Computed values

Ag10Si3S11 [P-1], V_S, Wyckoff 2i, at 0.28 0.16 0.61 in direct coordinates | r2SCAN with HSE06 band edges (remark: further charges may be stable) | trap level Et − Ev (0/2+): 0.52 eV | trap depth Ec − Et (0/2+): 1.49 eV
BaSr2LaIn4 [R-3m] | r²SCAN | reflectivity at 450 nm: 60 % | reflectivity at 550 nm: 65 % | reflectivity at 633 nm: 64 % | reflectivity at 650 nm: 63 %
K2InTiCl6 [P-1] | r2SCAN+U+rVV10 | average electron effective mass: 4.00 m₀
film of Pt(100) [Fm-3m] on TiRu(100) [Pm-3m], coincidence cell 2 | r2SCAN+rVV10 | work of separation: 6.06 J/m² | shortest nearest-neighbour distance across the interface: 2.47 angstrom | Φ(film) − Φ(substrate): 1.78 eV
Na3F2Cl [P-3m1] | GGA-PBEsol | heat of formation: -2.4 eV per atom
Rh2Sn3 [P63/mmc] | r²SCAN | resistivity × MFP, worst axis: 26.0 ×10⁻¹⁶ Ω m²
MgRuGe [Pnma] | r²SCAN | CIELAB lightness: 75 | CIE 1976 a* coordinate: 3 | CIE b*: 7 | C* value in CIELAB color space: 7
Sc2TaC3 [C2/m] | r²SCAN | V/N: 12 A^3/atom
SrLa2Mg9 [R-3m] | r²SCAN | unscreened Drude plasma frequency ħω_p: 3.09 eV | minimum principal-axis bare plasma energy ħω_p,min: 3.03 eV | lowest plasmon energy: 10.25 eV | plasmonic figure of merit −ε′/ε″ at 633 nm: 0.88 | αs (opaque sample): 31 % | VLT (10 nm film): 30 %
Sr2Fe2As2N [C2/m] | r²SCAN | linear pressure coefficient of Eg: -36.1 meV/GPa | calculated volumetric deformation potential of the energy gap: 2.26 eV | calculated V(∂Eg^dir/∂V): 2.30 eV | d(log moment)/d(log volume): 0.42 | bulk modulus B: 62.6 GPa
KInO2 [R-3m] | SevenNet-l3i5 (machine-learned potential) | heat of formation: -1.3 eV per atom
Y3Fe6CoNi2 [R-3m] | r²SCAN | number of 3d electrons per nickel atom in filled states: 8.8 | centre of gravity of the occupied Ni 3d states with respect to the Fermi energy: -2.27 eV
Sr2CaPd4As3 [P-4m2] | r²SCAN | real part of the dielectric function at 633 nm: 2.9 | imaginary relative permittivity (2nk) at 633 nm: 10
film of Cu3NbSe4(100) [P-43m] on Cu2CdSnS4(001) [I-42m] | r2SCAN+rVV10 | shortest nearest-neighbour distance across the interface: 2.28 angstrom
Ca4Pd4Si3 [C2/c] | GGA-PBEsol | Fermi velocity vF (rms): 0.35 ×10⁶ m/s | Allen–Dynes logarithmically averaged phonon energy: 16 meV | ħω̄_2: 20 meV | electron-phonon coupling constant λ times mean square phonon energy: 150 meV² | λ-weighted median phonon energy: 14 meV | maximum phonon energy: 44 meV
Ca4N2BrF [R-3m] | AFQMC on cohesion (with the RPA's size correction) | E_coh (AFQMC): 4.29 eV per atom | ratio of the correlation contribution to the total cohesive energy: 39 %
Cu3AlS4 [I-42m] | r²SCAN | NN Al–S separation: 2.26 angstrom | NN Cu–S separation: 2.26 angstrom
NdZn(110) [Pm-3m]/CuAlTe2(110) [I-42d] contact | r2SCAN+rVV10 with HSE06 band edges (remark: this method failed a lab check: a barrier's change between two metals on one substrate; 4f levels left out) | Ec − EF at the interface: 0.98 eV | EF − Ev at the interface: 1.13 eV
KIrZnH6 [P312] | r²SCAN | bulk-to-shear modulus ratio: 2.61 | longitudinal wave velocity: 3.63 km/s | vt: 1.83 km/s | mean sound velocity vm: 2.05 km/s | ΘD: 267 K | κph,min: 0.78 W/(m·K)
1T-silicon ditelluride, -1% uniaxial strain parallel to [11-20] | HSE06+D3(BJ) | calculated band gap Eg: 0.0 eV
Np2O2Te [I4/mmm] | r²SCAN | heat of formation: -2.9 eV per atom
BaNiPdGa [R3m] | r²SCAN | V/N: 22 A^3/atom
Zn2WMoN4 [P-6m2] | r²SCAN | linear pressure coefficient of Eg: 12.7 meV/GPa | calculated volumetric deformation potential of the energy gap: -3.59 eV | calculated V(∂Eg^dir/∂V): -3.69 eV | bulk modulus B: 282 GPa
Ni5SiBi [P4/mmm] | r²SCAN | density of states at the Fermi level: 0.49 per eV per atom
TiRh3Zn2 [P4/mmm] | r²SCAN | C_abs/V of a small sphere in water (400–700 nm): 11 μm²/μm³ | C_abs/V of a small sphere in water (700–1350 nm): 5.2 μm²/μm³
film of Pt2Si3(10-10) [P63/mmc] on Ba2TiO4(001) [P21/c] | r2SCAN+rVV10 | shortest nearest-neighbour distance across the interface: 1.65 angstrom | interface dipole potential step ΔV: 2.45 eV
MnPd [Pm-3m] | LAK | V/N: 16 A^3/atom; vs experiment: volume = 15.63 Å³/atom (diffraction)
Bi2MoO6 [Cmce] | r²SCAN | calculated density: 8.41 g/cm^3; vs experiment: Bi2MoO6 (koechlinite, Pca21): density = 8.29 g/cm³ (calculated from X-ray cell)
zirconium(IV) selenide (ZrSe2) [P21/m] | r²SCAN | C11: 95.8 GPa | C12: 50.2 GPa | C13: 47.9 GPa | C22: 99.8 GPa | C23: 33.4 GPa | C33: 153 GPa
lithium monouranate (Li2UO4) [Pnma] | r²SCAN (remark: without LO-TO splitting) | highest phonon wavenumber at q = 0 (without LO–TO splitting): 780 cm⁻¹
ordered HgSe0.125Te0.875 [P3m1] | HSE | lowest Γ-point phonon frequency excluding acoustic modes (imaginary reported as negative): 12.82 cm⁻¹
Nb3Ni3C [Fd-3m] | r²SCAN | niobium phonon band centre: 159 cm⁻¹ | nickel phonon band centre: 186 cm⁻¹ | carbon phonon band centre: 609 cm⁻¹